DFT results

Within DFT-r2SCAN, AlIr2Sc [Fm-3m, no. 225] is found to have a magnetic moment of 0.00 μB/atom.

BeTe [F-43m] (+0.5% uniaxial strain along [111]) was studied in CHGNet 0.3.0+D3(BJ) (machine-learned potential), where its energy relative to the unstrained cell equals 0.234 meV/atom and its uniaxial stress, positive in tension equals 0.639 GPa.

NiCl2 [Fd-3m, no. 227] was studied in r2SCAN+U, where its density equals 3.53 g/cm³. Measurements on NiCl2 (R-3m) find a density of 3.55 g/cm³.

half-Heusler LiCdP [F-43m] was studied in GW (G₀W₀@PBE), where its calculated band gap equals 1.23 eV. In the lab, LiCdP (F-43m) shows a band gap of 1.3 eV (half-Heusler).

RuIrGeV [P4mm] was studied in MACE-MPA-0 (machine-learned potential), where its formation energy equals -0.26 eV/atom.

Within DFT-PBE, ScMgAg [P-62m] is found to have a volume of 21.1 Å³/atom.

Within DFT-PBE, FeKSe2 [C2/c, no. 15] (remark: not the ground state) is found to have a shortest distance from K to its first shell of neighbours of 3.477 Å and a longest distance from K to its first shell of neighbours of 3.582 Å.

Within Stillinger-Weber (force field), ordered ZnSe0.5Te0.5 [R3m, no. 160] ((0001)-plane biaxial strain: -2%) is found to have a volume of 25.1 Å³/atom.

Within r2SCAN+rVV10, CuTe2Br [P21/c, no. 14] is found to have a volume of 28.8 Å³/atom. Experiment gives CuTe2Br (P21/c) a volume of 28.44 Å³/atom (diffraction).

ZnCd2K3Sb3 [P-62m, no. 189] was studied in r2SCAN+rVV10, where its volume equals 32.6 Å³/atom.

L21 SnPt2Sc was studied in DFT-PBEsol, where its lowest optical phonon at the zone centre (negative if imaginary) equals 39.53 cm⁻¹.

Within DFT-PBEsol, Ga2Ti [P6/mmm, no. 191] is found to have a magnetic moment of 0.11 μB/atom.

Within DFT-r2SCAN, PbPtPu [F-43m, no. 216] is found to have a largest atomic moment of 4.79 μB, a magnetisation of 0.00 T, a size of the spin polarisation at Fermi level of 0.0 % and a lead of parallel spins over the best other order of -65 meV per magnetic atom.

TiZr3Ge2O12 [C2, no. 5] was studied in PBE0, where its formation energy equals -2.92 eV/atom.

Within DFT-r2SCAN, Tl [P63/mmc] is found to have a volume of 30.1 Å³/atom. As measured, it has a volume of 28.57 Å³/atom (297 K, diffraction).

Li6MgBr6Cl2 [Cm] was studied in DFT-r2SCAN, where its density equals 2.63 g/cm³, its energy above competing phases equals 43 meV/atom and its cohesive energy equals 3.23 eV/atom.

Within PBE+SOC, AlB2-type NbB2 [P6/mmm, no. 191] (biaxially strained by +2% in the (11-20) plane, cell otherwise fixed) is found to have a calculated band gap of 0.00 eV. Experiment gives unstrained NbB2 (P6/mmm) a band gap of 0 eV (a metal, no gap).

Within G₀W₀@r2SCAN (with r2SCAN's spin-orbit coupling added), Cs2NiF6 [Fm-3m] is found to have a calculated least direct gap by G0W0 with spin-orbit coupling of 5.91 eV and a calculated excess of the least direct gap over the band gap by G0W0 with spin-orbit coupling of 0.06 eV.

Within PBE0@PBE, double perovskite WMgBa2O6 [Fm-3m, no. 225] is found to have a calculated band gap of 5.36 eV.

Within r2SCAN+D4, S3Cl [C2, no. 5] is found to have a formation energy of -0.11 eV/atom.

LiCa2BiSe4 [Pm] was studied in DFT-HSE06, where its calculated least direct gap equals 2.15 eV.

Sn2TlRbSe6 [P1, no. 1] was studied in DFT-HSE06, where its calculated least direct gap equals 1.88 eV.

NaFePd2O6 [C2/m] was studied in r2SCAN+U, where its magnetic moment equals 0.00 μB/atom.

LuTiO3 [Pnma] was studied in DFT-r2SCAN, where its density equals 8.06 g/cm³, its energy above competing phases equals 26 meV/atom and its cohesive energy equals 7.00 eV/atom.